ordered Co5Si0.5Ge0.5 (space group Imm2, No. 44)
functional: PBEsol+DMFT
coefficient of the T-linear term in the electronic heat capacity: 65.16 mJ/(mol K²)

ordered Ta2.5Nb0.5C2 (space group P4/m, No. 83), at 6 GPa
functional: PBEsol+DMFT
coefficient of the T-linear term in the electronic heat capacity: 5.320 mJ/(mol K²)

VSTe (space group R-3m)
functional: PBEsol+DMFT
coefficient of the T-linear term in the electronic heat capacity: 19.536 mJ/(mol K²)

GdPd3B (gadolinium palladium boride) (space group Pm-3m, No. 221)
functional: PBEsol+DMFT
coefficient of the T-linear term in the electronic heat capacity: 6.480 mJ/(mol K²)

MnP-type NiSi (space group Pnma, No. 62), -1% biaxial strain in the (100) plane
functional: PBEsol+DMFT
coefficient of the T-linear term in the electronic heat capacity: 1.164 mJ/(mol K²)
measured: unstrained NiSi (Pnma): Sommerfeld coefficient = 1.73 mJ/(mol K²)

A15 Nb3Al (space group Pm-3n), -1.5% uniaxial strain along [001]
functional: PBEsol+DMFT
coefficient of the T-linear term in the electronic heat capacity: 15.928 mJ/(mol K²)
measured: unstrained Nb3Al (A15, Pm-3n): Sommerfeld coefficient = 36 mJ/(mol K²)

V2W intermetallic (space group I4/mmm, No. 139)
functional: PBEsol+DMFT
coefficient of the T-linear term in the electronic heat capacity: 10.692 mJ/(mol K²)

Nb2Si (niobium silicide) (space group I4/mcm, No. 140), on the lattice of Zr2Si
functional: PBEsol+DMFT
coefficient of the T-linear term in the electronic heat capacity: 5.163 mJ/(mol K²)

FeN4 (space group P-1)
functional: PBEsol+DMFT
coefficient of the T-linear term in the electronic heat capacity: 5.795 mJ/(mol K²)

Mg3TiRh4 intermetallic (space group P4/mmm, No. 123)
functional: PBEsol+DMFT
coefficient of the T-linear term in the electronic heat capacity: 8.064 mJ/(mol K²)

Co3Ni4 intermetallic (space group I4/mmm, No. 139), +2.4% uniaxial strain along [001]
functional: PBEsol+DMFT
coefficient of the T-linear term in the electronic heat capacity: 142.52 mJ/(mol K²)

Nb5WMn4 (space group P4/mmm)
functional: PBEsol+DMFT
coefficient of the T-linear term in the electronic heat capacity: 22.74 mJ/(mol K²)